First-principles data

Cr$_{2}$Tl$_{2}$TeS$_{6}$ (C2/m) by r2SCAN => effective hole mass 9° away from the [101] direction 0.33 m_0, hole effective mass perpendicular to that direction 3.2 m_0
Ti$_{3}$WN$_{4}$ (Pmm2) by LDA+SOC => magnetization M 0.0 Bohr magnetons per atom
Y4In3 (R-3) by r2SCAN => N_4d(E$_{F}$) of Y in states/(eV·Y atom) 0.98, N_5s(E$_{F}$) of In in states/(eV·In atom) 0.024, N_5p(E$_{F}$) of In in states/(eV·In atom) 0.32
MnAt$_{2}$ (P$\bar{3}$m1) by r2SCAN+rVV10 => cell volume per atom 36 Å3/atom
FeLi$_{4}$P$_{6}$O$_{18}$ (P1) by r2SCAN+U => μ_0M_s 0.13 T
NbCu$_{2}$AgSe$_{4}$ (P$\bar{4}$2m) by r2SCAN+rVV10 => specific heat at constant volume at 298 K 0.293 J/(g K)
SrAg$_{5}$(10$\bar{1}$0) on a ZrSi$_{2}$(001) substrate by r2SCAN+rVV10 => work of interfacial separation 1.80 J/m^2, minimum distance across the interface d$_{min}$ 2.44 Å, contact potential difference Φ(SrAg$_{5}$) − Φ(ZrSi$_{2}$) -0.229 eV
SrSc4O6 (Cmcm) by r2SCAN => (ρλ)_max (worst transport axis) 103 ×10⁻¹⁶ Ω m²
film of Mg$_{3}$P$_{2}$(100) on WSe$_{2}$(0001) by r2SCAN+rVV10 with HSE06 band edges => valence-band edge of Mg$_{3}$P$_{2}$ above that of WSe$_{2}$ 0.558 eV, conduction-band edge of Mg$_{3}$P$_{2}$ above that of WSe$_{2}$ 1.37 eV
Ca2Au2Cu (Immm), (100) surface, 8.4 Å film by r2SCAN => vacuum work function 3.1 eV
rutile GeO2 (P42/mnm), As on Ge's site next to Si on Ge's site by r2SCAN => metastable (1+/0) level relative to the valence band maximum 2.70 eV, metastable (0/1−) level relative to the valence band maximum 2.44 eV
rock-salt InP (Fm-3m), +1.6% uniaxial strain along [110] by HSE06 => cell volume per atom 21 Å3/atom; vs expt.: unstrained InP (F-43m): volume = 25.41 Å³/atom (diffraction)
HoAl3C3 (P63/mmc) by r2SCAN => ab-plane effective electron mass 0.25 m_0, electron effective mass along c 0.59 m_0
CdAg$_{2}$GeTe$_{4}$ (I$\bar{4}$) by r2SCAN + SOC (remark: The undoped crystal's own electrons and holes change the coefficient by 10 μV/K or more up to 10¹⁸ per cm³ at 300 K, up to 10¹⁹ at 600 K and up to 10²⁰ at 900 K, and the second set's often at heavier doping and lower temperature too. Those values, of which some even have their sign reversed, hang on the gap, and on giving electrons and holes the same relaxation time. r2SCAN usually makes a gap too narrow. HSE06 gives these bands a gap of 0.61 eV) => undoped a-axis Seebeck coefficient at 300 K -263 μV/K, undoped a-axis Seebeck coefficient at 600 K -143 μV/K, undoped a-axis Seebeck coefficient at 900 K -89 μV/K, intrinsic Seebeck coefficient along the c axis at 300 K -242 μV/K, intrinsic Seebeck coefficient along the c axis at 600 K -103 μV/K, intrinsic Seebeck coefficient along the c axis at 900 K -5 μV/K
BaCoSe$_{2}$O$_{8}$ (R$\bar{3}$) by r2SCAN+U and HSE06 => static dielectric constant κ 8
V$_{2}$PdTe$_{6}$ (C2/m) by r2SCAN+rVV10 => magnitude of C$_{Q}$(V) 1.53 MHz, highest nuclear quadrupole resonance frequency of vanadium 0.321 MHz
Pd5Au (P4/mmm) by r2SCAN => cell volume per atom 15 Å3/atom
BiZrZn (P4/nmm) by r2SCAN => cell volume per atom 23 Å3/atom
NbCs$_{2}$Te$_{3}$ (Cmcm) by r2SCAN+rVV10 => Nb magnetic moment 0.79 μB
ZnNa$_{2}$K$_{2}$As$_{2}$ (R$\bar{3}$m) by r2SCAN+rVV10 => average electron effective mass 0.25 m_0
AgBiAuSe3 (P21/m) by r2SCAN+rVV10 => enthalpy of formation -0.2 eV per atom
V(100) on a Sr$_{2}$TiO$_{4}$(001) substrate, lattice match 2 by r2SCAN+rVV10 => minimum distance across the interface d$_{min}$ 1.86 Å, potential step due to the interface dipole 2.87 eV
TiCu$_{3}$O$_{4}$ (P2/m) by r2SCAN+U => electron effective mass along a direction 29° from [100] 2.5 m_0, effective mass of electrons along the crystallographic b axis 2.6 m_0, m$_{e}$* (29° from c*) 5.8 m_0
AgIn$_{5}$Se$_{8}$(001) on a monoclinic Ga$_{2}$O$_{3}$(100) substrate by r2SCAN+rVV10 => work of interfacial separation 0.389 J/m^2, minimum distance across the interface d$_{min}$ 2.47 Å, potential step due to the interface dipole -0.0926 eV